DFT results

compound  space group  system  method  remark  result  expt.
chalcopyrite magnesium silicon phosphide  -  vanadium dopant on a magnesium site, defect formation energy minimized over growth conditions  r2SCAN with HSE06 band edges  -  formation energy E_f of the defect with charge +3 for a Fermi level at the top of the valence band 1.22 eV; formation energy E_f of the defect with charge +2 for a Fermi level at the top of the valence band 0.47 eV; formation energy E_f of the defect with charge +1 for a Fermi level at the top of the valence band 0.25 eV; formation energy E_f of the defect with charge 0 for a Fermi level at the top of the valence band 1.35 eV; formation energy E_f of the defect with charge -1 for a Fermi level at the top of the valence band 3.53 eV; formation energy E_f of the defect with charge -2 for a Fermi level at the top of the valence band 6.30 eV  -
tetragonal Au2 Fe1 Rh1  I4̄m2  at p = 4 GPa  WC  -  density of states within about 0.2 eV of the Fermi energy 0.610 states/eV per atom; average electron speed at the Fermi level 4.085 10⁵ m/s; spin polarization near E_F -38.40 %; highest spin moment of any atom 3.154 μB  -
orthorhombic Se (selenium)  C222₁  -  r2SCAN+rVV10  -  m_e* 0.89 m0  -
monoclinic ordered Sc₀.₂₅Al₀.₇₅N  Cm  nitrogen self-interstitial  r2SCAN with HSE06 band edges  -  E_c − ε(3+/2+) 4.70 eV; ε(0/-) − E_v 2.65 eV; E_c − ε(0/-) 2.38 eV; ε(-/3-) − E_v 4.38 eV; E_c − ε(-/3-) 0.64 eV  -
C24H32N10NiO10  P-1  -  r2SCAN+rVV10  -  density-of-states mass of conduction electrons 9.0 m0; effective density of states at the conduction band edge at 300 K 6.7e+20 cm^-3; ΔE to next CB (same spin) 0.04 eV; spin splitting between the conduction band edges 0.00 eV; valence-band hole effective mass 16 m0; density of states effective mass of holes 6.2 m0  -
Ba2Se3  Cmc21  -  r2SCAN+rVV10 shifted to the HSE06 gap  -  calculated optical absorption onset relative to E_g 0.11 eV; direct absorption onset at α = 10 μm⁻¹ 2.36 eV; direct absorption coefficient at 589 nm 0.027 per μm; ideal solar conversion efficiency of a 0.5 micron thick PV cell without phonon-assisted absorption 17.4 %  -
Ba2Co3O8  R-3m  -  r²SCAN  with most of the surface rearranged  elongation of the crystal's equilibrium form 1.39; Wulff shape flatness 1; weighted surface energy of the Wulff shape 0.442 J/m^2; formation energy ΔE_f for a 5 nm crystallite -1.605 eV atom⁻¹  -
monoclinic diboron trisulfide  P2₁/c  -  HSE06+D3  -  atomic volume 19.1 Å^3/atom  volume = 20.04 Å³/atom (diffraction)
monoclinic Al8 Hf3 W1  Cm  neutral antisite hafnium on the aluminum sublattice (site 1 of 4), 36-atom supercell, referenced to the pure elements  PET-OMat-S (machine-learned potential)  -  formation enthalpy 1.01 eV  -
rhombohedral O12 Sc6 V1  R3̄  (0001)-oriented surface, top layer 3 O, then 3 O and 3 Sc  r²SCAN  -  direction-averaged surface stress (tensile positive) 2.8 N/m  -
orthorhombic C₅H₉N₂O₈Sm  C222₁  -  r2SCAN+rVV10  -  C 2p orbital occupancy per atom 2.0; occupied C 2p band centre relative to the VBM -5.49 eV; O 2p orbital occupancy per atom 4.7; occupied O 2p band centre relative to the VBM -2.52 eV  -
cubic Fe1 Ni1 Ti2  Fm3̄m  -  r²SCAN  -  average QTAIM atomic volume of Ti 10.0 Å^3; average QTAIM atomic volume of Fe 16.8 Å^3; average QTAIM atomic volume of Ni 16.6 Å^3  -